Simulation summary

Compound	Symmetry	System	Theory	Remark	Result	experimental value
KMgCl3	No. 221	-	PBEsol	-	cell volume per atom 24.1 Å³/atom	-
Ba2FeTaO6	No. 166	-	HSE06	-	calculated minimum direct band gap 4.06 eV	-
rock-salt TaC	-	P = 4 GPa	LDA	without LO-TO splitting	top zone-centre optical mode 580 cm^-1	-
MgZnO2	No. 123	+0.8% (110) biaxial strain	GW (G0W0@PBE)	-	calculated smallest direct gap 4.455 eV	MgZnO2 (alloy, P63mc): band gap = 4.5 eV (film)
NaSbO3	No. 221	-	r²SCAN	-	static ε_r 27.4	-
demicheleite-(I) (BiSI)	Pnma	-	PBE+D3(BJ)	doubtful	reciprocal of the direction-averaged inverse hole effective mass 0.649 mₑ	-
SnGe2S6	No. 43	-	PBE	-	magnetic moment 0.00 μ_B/atom	-
α-SnO	-	2D sheet, 3L	rev-vdW-DF2	-	energy of cleavage 0.42 J/m²	-
Sm2MgSi2	No. 127	-	r²SCAN	-	mass density 5.51 g cm⁻³; formation energy with respect to competing phases -72 meV atom⁻¹; electronic DOS g(E_F) 0.34 per eV per atom	-
zinc-blende BeSe	-	uniaxial strain ε = -3.6% along [111]	PBE+D3(BJ)	-	static ε_r 7.5	-
TbNbO4	C2/m	-	r²SCAN	-	formation energy with respect to competing phases 129 meV atom⁻¹	-
Ba2MgWS6	No. 225	-	AM05	-	D(E) averaged from about 0.2 eV below to about 0.2 eV above E_F 0.247 states/eV per atom	-